DFT results

MACE-MPA-0 (machine-learned potential) run on BaCa₂P₂ (barium calcium phosphide) (Cmc2₁) finished: Voigt–Reuss–Hill shear modulus = 19.98 GPa, E_VRH = 51.44 GPa
GFN1-xTB (tight binding) run on ordered GaP₀.₇₅Sb₀.₂₅ (Amm2), fixed In₄P₃Sb cell finished: Voigt–Reuss–Hill shear modulus = 25.27 GPa, E_VRH = 58.38 GPa, Hill-averaged Poisson ratio = 0.155, speed of sound (longitudinal, polycrystalline) = 4.130 km/s, polycrystalline shear wave velocity = 2.638 km/s, ΘD (elastic) = 283.5 K
PET-OMAD-S (machine-learned potential) run on fcc aluminum, 2.5 GPa finished: Voigt–Reuss–Hill shear modulus = 41.23 GPa, E_VRH = 106.9 GPa, elastic stiffness constant C11 = 133.6 GPa, elastic stiffness constant C12 = 64.52 GPa, elastic stiffness constant C44 = 46.42 GPa, Hill-averaged Poisson ratio = 0.296 [experimental value: Al (Fm-3m) at ambient pressure: shear modulus = 27 GPa (99.5% pure), Young's modulus = 70 GPa (bulk), C12 = 62.6 GPa (single crystal, 293 K, ultrasonic), C44 = 28 GPa (single crystal, 300 K), Poisson's ratio = 0.35 (polycrystal, 295 K); Al (fcc, Fm-3m) at ambient pressure: C11 = 108 GPa]
MACE-MPA-0 (machine-learned potential) run on ordered Ta₀.₅Nb₀.₅ (Pm3̄m) finished: Voigt–Reuss–Hill shear modulus = 20.13 GPa, E_VRH = 58.16 GPa, elastic stiffness constant C11 = 230.2 GPa, elastic stiffness constant C12 = 145.8 GPa, elastic stiffness constant C44 = 11.64 GPa, Hill-averaged Poisson ratio = 0.444
PBEsol run on cubic zinc selenide, -0.8% (001) biaxial strain finished: Voigt–Reuss–Hill shear modulus = 28.69 GPa, E_VRH = 75.43 GPa, strain-induced change in total energy = 0.925 meV atom⁻¹, Hill-averaged Poisson ratio = 0.315, speed of sound (longitudinal, polycrystalline) = 4.428 km/s [experimental value: unstrained ZnSe (F-43m): shear modulus = 29.1 GPa, Young's modulus = 70.9 GPa, Poisson's ratio = 0.28 (polycrystal, CVD), longitudinal speed of sound = 4.58 km/s]
SevenNet-0 (machine-learned potential) run on Ti3HfCN3 (P4mm) finished: Voigt–Reuss–Hill shear modulus = 142.0 GPa, E_VRH = 364.7 GPa, elastic stiffness constant C11 = 484.1 GPa, elastic stiffness constant C12 = 269.8 GPa, elastic stiffness constant C13 = 124.8 GPa, elastic stiffness constant C33 = 529.2 GPa
PBEsol run on Ta2NbN3 (R32) finished: Voigt–Reuss–Hill shear modulus = 246.2 GPa, E_VRH = 600.1 GPa, elastic stiffness constant C11 = 647.7 GPa, elastic stiffness constant C12 = 221.8 GPa, elastic stiffness constant C13 = 156.2 GPa, elastic stiffness constant C33 = 845.5 GPa
PET-OMAD-S (machine-learned potential) run on Pb₂Si (lead silicide) (Fm3̄m) finished: Voigt–Reuss–Hill shear modulus = 5.48 GPa, E_VRH = 15.78 GPa, elastic stiffness constant C11 = 63.00 GPa, elastic stiffness constant C12 = 33.55 GPa, elastic stiffness constant C44 = 2.41 GPa, Hill-averaged Poisson ratio = 0.439
PBEsol run on magnesium germanium nitride (P3m1), +0.75% (0001) biaxial strain finished: Voigt–Reuss–Hill shear modulus = 70.16 GPa, E_VRH = 178.5 GPa, elastic stiffness constant C11 = 237.9 GPa, elastic stiffness constant C12 = 90.01 GPa, elastic stiffness constant C13 = 64.47 GPa, elastic stiffness constant C33 = 262.9 GPa
PET-OMAD-S (machine-learned potential) run on rock-salt CaSe (Fm-3m), at 1 GPa finished: Voigt–Reuss–Hill shear modulus = 33.67 GPa, E_VRH = 83.10 GPa, elastic stiffness constant C11 = 122.5 GPa, elastic stiffness constant C12 = 16.89 GPa, elastic stiffness constant C44 = 24.71 GPa, Hill-averaged Poisson ratio = 0.234
MACE-MPA-0 (machine-learned potential) run on ordered Mg₀.₅Zn₀.₂₅Cd₀.₂₅O (P4̄m2), superlattice with a 1 + 1 repeat finished: Voigt–Reuss–Hill shear modulus = 35.42 GPa, E_VRH = 95.48 GPa, elastic stiffness constant C11 = 169.8 GPa, elastic stiffness constant C12 = 52.32 GPa, elastic stiffness constant C13 = 92.34 GPa, elastic stiffness constant C33 = 128.2 GPa
PBEsol run on CaCd₂Sb₂ (calcium cadmium antimonide) (P3̄m1) finished: Voigt–Reuss–Hill shear modulus = 19.56 GPa, E_VRH = 51.24 GPa, elastic stiffness constant C11 = 82.30 GPa, elastic stiffness constant C12 = 34.54 GPa, elastic stiffness constant C13 = 25.92 GPa, elastic stiffness constant C33 = 69.82 GPa
PET-OMAD-S (machine-learned potential) run on NiCuAl intermetallic (P3m1) finished: Voigt–Reuss–Hill shear modulus = 60.69 GPa, E_VRH = 159.4 GPa, elastic stiffness constant C11 = 229.7 GPa, elastic stiffness constant C12 = 102.9 GPa, elastic stiffness constant C13 = 78.30 GPa, elastic stiffness constant C33 = 309.9 GPa
MACE-MPA-0 (machine-learned potential) run on IrNiGe (iridium nickel germanide) (Amm2) finished: Voigt–Reuss–Hill shear modulus = 49.92 GPa, E_VRH = 138.8 GPa, Hill-averaged Poisson ratio = 0.390, speed of sound (longitudinal, polycrystalline) = 4.584 km/s, polycrystalline shear wave velocity = 1.946 km/s, ΘD (elastic) = 274.5 K
PET-OMAD-S (machine-learned potential) run on B2 CoAl (Pm-3m), at 12 GPa finished: Voigt–Reuss–Hill shear modulus = 138.6 GPa, E_VRH = 347.2 GPa, elastic stiffness constant C11 = 363.5 GPa, elastic stiffness constant C12 = 169.3 GPa, elastic stiffness constant C44 = 175.9 GPa, Hill-averaged Poisson ratio = 0.253 [experimental value: CoAl (B2, Pm-3m) at ambient pressure: Young's modulus = 294 GPa]
PET-OMAD-S (machine-learned potential) run on cubic antiperovskite Ca₃NSb finished: Voigt–Reuss–Hill shear modulus = 53.60 GPa, E_VRH = 124.0 GPa, elastic stiffness constant C11 = 131.6 GPa, elastic stiffness constant C12 = 24.61 GPa, elastic stiffness constant C44 = 53.68 GPa, Hill-averaged Poisson ratio = 0.157
MACE-MPA-0 (machine-learned potential) run on Y₄AlN₅ (yttrium aluminum nitride) (C2/m) finished: Voigt–Reuss–Hill shear modulus = 94.74 GPa, E_VRH = 238.2 GPa, Hill-averaged Poisson ratio = 0.257, speed of sound (longitudinal, polycrystalline) = 7.249 km/s, polycrystalline shear wave velocity = 4.145 km/s, ΘD (elastic) = 574.0 K
LDA run on cubic perovskite sodium antimonate finished: Voigt–Reuss–Hill shear modulus = 114.4 GPa, E_VRH = 280.2 GPa, elastic stiffness constant C11 = 400.4 GPa, elastic stiffness constant C12 = 54.39 GPa, elastic stiffness constant C44 = 86.21 GPa, Hill-averaged Poisson ratio = 0.225
PET-OMAD-S (machine-learned potential) run on Ru2RhAl3 (P-3m1) finished: Voigt–Reuss–Hill shear modulus = 108.9 GPa, E_VRH = 276.6 GPa, highest Gamma-point phonon wavenumber of the calculated cell = 334.0 cm-1, energy of mixing ΔE_mix (reference states: RuAl and RhAl, both in space group Pm3̄m) = -30.32 meV atom⁻¹, Hill-averaged Poisson ratio = 0.270, speed of sound (longitudinal, polycrystalline) = 6.508 km/s
r2SCAN run on magnesium tin nitride (P3m1), fixed MgGeN₂ cell finished: Voigt–Reuss–Hill shear modulus = 50.77 GPa, E_VRH = 142.5 GPa, elastic stiffness constant C11 = 352.5 GPa, elastic stiffness constant C12 = 221.0 GPa, elastic stiffness constant C13 = 181.8 GPa
PBEsol run on ordered Zn₀.₇₅Cd₀.₂₅Te (P4̄3m) finished: Voigt–Reuss–Hill shear modulus = 20.65 GPa, E_VRH = 54.23 GPa, highest Gamma-point phonon wavenumber of the calculated cell = 179.6 cm-1, energy of mixing ΔE_mix (reference states: CdTe and ZnTe, both in space group F4̄3m) = 9.815 meV atom⁻¹, Hill-averaged Poisson ratio = 0.313, speed of sound (longitudinal, polycrystalline) = 3.630 km/s
PBEsol run on ordered Ba₀.₇₅Sr₀.₂₅S (Pm3̄m) finished: Voigt–Reuss–Hill shear modulus = 27.55 GPa, E_VRH = 69.36 GPa, highest Gamma-point phonon wavenumber of the calculated cell = 191.1 cm-1, energy of mixing ΔE_mix (reference states: BaS and SrS, both in space group Fm3̄m) = 24.29 meV atom⁻¹, Hill-averaged Poisson ratio = 0.259, speed of sound (longitudinal, polycrystalline) = 4.468 km/s
PET-OMAD-S (machine-learned potential) run on B2 RhAl (Pm-3m) finished: Voigt–Reuss–Hill shear modulus = 99.10 GPa, E_VRH = 253.3 GPa, elastic stiffness constant C11 = 299.4 GPa, elastic stiffness constant C12 = 135.8 GPa, elastic stiffness constant C44 = 112.7 GPa, Hill-averaged Poisson ratio = 0.278
PBEsol run on half-Heusler TiPtGe (F4̄3m), 6 GPa finished: Voigt–Reuss–Hill shear modulus = 67.40 GPa, E_VRH = 181.4 GPa, elastic stiffness constant C11 = 254.3 GPa, elastic stiffness constant C12 = 166.3 GPa, elastic stiffness constant C44 = 89.68 GPa
PBEsol run on Al₃BP₄ (P4̄3m) finished: Voigt–Reuss–Hill shear modulus = 57.85 GPa, E_VRH = 145.6 GPa, highest Gamma-point phonon wavenumber of the calculated cell = 581.2 cm-1, energy of mixing ΔE_mix (reference states: BP and AlP, both in space group F4̄3m) = 159.1 meV atom⁻¹, Hill-averaged Poisson ratio = 0.258, HV (empirical estimate) = 8.736 GPa
PET-OMat-S (machine-learned potential) run on Nb₂ZrCN₂ (P3m1) finished: Voigt–Reuss–Hill shear modulus = 133.8 GPa, E_VRH = 342.8 GPa, elastic stiffness constant C11 = 433.9 GPa, elastic stiffness constant C12 = 152.7 GPa, elastic stiffness constant C13 = 201.1 GPa, elastic stiffness constant C33 = 369.5 GPa
PET-MAD-S 1.6+D3(BJ) (machine-learned potential) run on CdMg3Se2S2 (Cm), 1 + 1 superlattice finished: Voigt–Reuss–Hill shear modulus = 18.21 GPa, E_VRH = 49.17 GPa, highest Gamma-point phonon wavenumber of the calculated cell = 348.7 cm-1, Hill-averaged Poisson ratio = 0.350, speed of sound (longitudinal, polycrystalline) = 4.803 km/s, polycrystalline shear wave velocity = 2.306 km/s
PET-OMAD-S (machine-learned potential) run on rock-salt ScSb (Fm-3m), at 4.5 GPa finished: Voigt–Reuss–Hill shear modulus = 38.93 GPa, E_VRH = 101.4 GPa, elastic stiffness constant C11 = 213.3 GPa, elastic stiffness constant C12 = 21.84 GPa, elastic stiffness constant C44 = 19.11 GPa, Hill-averaged Poisson ratio = 0.303
SevenNet-l3i5 (machine-learned potential) run on ordered Ge₀.₅Si₀.₅S₂ (I4̄) finished: Voigt–Reuss–Hill shear modulus = 13.71 GPa, E_VRH = 33.52 GPa, elastic stiffness constant C11 = 36.74 GPa, elastic stiffness constant C12 = 1.02 GPa, elastic stiffness constant C13 = 19.56 GPa, elastic stiffness constant C33 = 39.34 GPa
PBE run on B1 magnesium sulfide finished: Voigt–Reuss–Hill shear modulus = 51.94 GPa, E_VRH = 126.3 GPa, elastic stiffness constant C11 = 139.4 GPa, elastic stiffness constant C12 = 41.42 GPa, elastic stiffness constant C44 = 54.00 GPa, highest Gamma-point phonon wavenumber of the calculated cell = 293.5 cm-1
PBEsol run on matlockite-type BaFI (P4/nmm) finished: Voigt–Reuss–Hill shear modulus = 17.01 GPa, E_VRH = 43.66 GPa, elastic stiffness constant C11 = 60.59 GPa, elastic stiffness constant C12 = 24.85 GPa, elastic stiffness constant C13 = 27.16 GPa [experimental value: C11 = 55.8 GPa (sound velocities)]
MACE-MPA-0 (machine-learned potential) run on Ga₂Al₂GeO₈ (C2/m) finished: Voigt–Reuss–Hill shear modulus = 86.31 GPa, E_VRH = 218.2 GPa